Computed values

Crystal & Symmetry & System & experiment & Method & Remark & Result \\
\hline
GeH & R-3m & - & - & HSE06+D3 & doubtful: it relaxed to a cell whose proportions differ from the given one's by over 8% & cell volume per atom 18.3 Å3/atom \\
C49-titanium disilicide & - & - & TiSi2 (Fddd): volume = 14.14 Å³/atom (diffraction) & PET-OMat-S (machine-learned potential) & - & cell volume per atom 14.4 Å3/atom \\
C14H6Mn2O6 & P-1 & at 3 GPa & - & LDA+U & doubtful & average electron effective mass 5.54 m0 \\
hexagonal gallium(II) sulfide (0001)/trigonal SrMg$_2$Sb$_2$(0001) interface & - & - & - & r2SCAN+rVV10 & - & interfacial work of separation 0.25 J m-2; minimum interfacial distance 3.03 Å; interface dipole -0.14 eV \\